When RuOCl2 (Immm) is measured, a = 3.52 Å (on the paper's own axes). At the r2SCAN+D3(BJ) level, RuOCl$_{2}$ [#71] (at 2 gigapascals) shows a unit-cell edge length a of 3.528 Å, a unit cell dimension b of 3.634 Å, a c-axis length of 10.80 Å, a mass per unit volume of 4.508 g/cm³, an average distance from each atom to its closest neighbor of 2.099 Å and a shortest center-to-vertex distance in the O coordination polyhedron of 1.817 Å.